Simulation summary

| crystal | space group | system | functional | remark | result | observed |
|---|---|---|---|---|---|---|
| gamma′-TaCo3 | - | - | OFR2 | - | volume 11.6 A^3/atom | volume = 12.36 Å³/atom (diffraction) |
| RbNaY2Cl8 | #10 | - | r2SCAN+rVV10 shifted to the HSE06 gap | - | lowest photon energy with direct absorption coefficient α_dir ≥ 1 μm⁻¹ 6.31 eV; theoretical E_onset − E_g 0.77 eV; lowest photon energy with direct absorption coefficient α_dir ≥ 10 μm⁻¹ 6.44 eV; α_direct at λ = 589 nm 0.00 per μm; ideal PCE at 0.5 μm absorber thickness (direct transitions only) 0.0 % | - |
| Sc8GaS4 | #87 | - | r²SCAN | - | elastic stiffness C16 13.9 GPa | - |
| RuO2 | P42/mnm | +3% biaxial strain in the (110) plane | LDA | - | softest optical mode frequency at q = 0 (negative if unstable) 181.1 cm⁻¹ | - |
| LiAl(PO4)F | P-1 | - | r²SCAN | - | n(F 2p) per atom summed over filled states 5.7; occupied F 2p band center relative to the valence band maximum -4.68 eV | - |
| cubic AlAs (110)/tetragonal AlInAs2 (100) [zincblende (110)] interface, fit 2 | - | - | HSE06 | not checked against measurements | valence band offset E_v(AlAs) − E_v(AlInAs2) -0.49 eV; conduction band offset E_c(AlAs) − E_c(AlInAs2) 0.07 eV | - |
| C16H18ClNO3 | #2 | - | r2SCAN+rVV10 | - | energy above the ground-state hull 194 meV atom⁻¹; atomization energy per atom 4.84 eV atom⁻¹; density 1.39 g/cm^3 | - |
| Ti2Fe2RuIrGa2 | P-4m2 | - | r²SCAN | - | logarithmic volume derivative of the magnetic moment 2.90; bulk modulus 208 GPa | - |
| HfMoS3Te | P3m1 | at 1 GPa | r2SCAN+D3(BJ) | - | softest optical mode frequency at q = 0 (negative if unstable) 25.65 cm⁻¹ | - |
| Rb3SrCd2Cl9 | P-3m1 | - | r2SCAN+rVV10 | - | volume 30.1 A^3/atom | - |
| 4Hb-TaSe2 | - | -1.2% isotropic strain within the (10-10) plane | rev-vdW-DF2 | - | volume 21.3 A^3/atom | unstrained TaSe2 (P63/mmc): volume = 21.75 Å³/atom (diffraction) |
| ReF5 | #15 | - | r2SCAN+rVV10 | - | electron DOS mass m_de 16 m0; effective conduction band density of states (300 K) 1.6e+21 per cm³; CB1–CB2 separation within the CBM spin channel 0.57 eV; hole effective mass m_p* 13 m0; effective hole mass for density of states calculations 16 m0; N_v at 300 K 1.5e+21 per cm³ | - |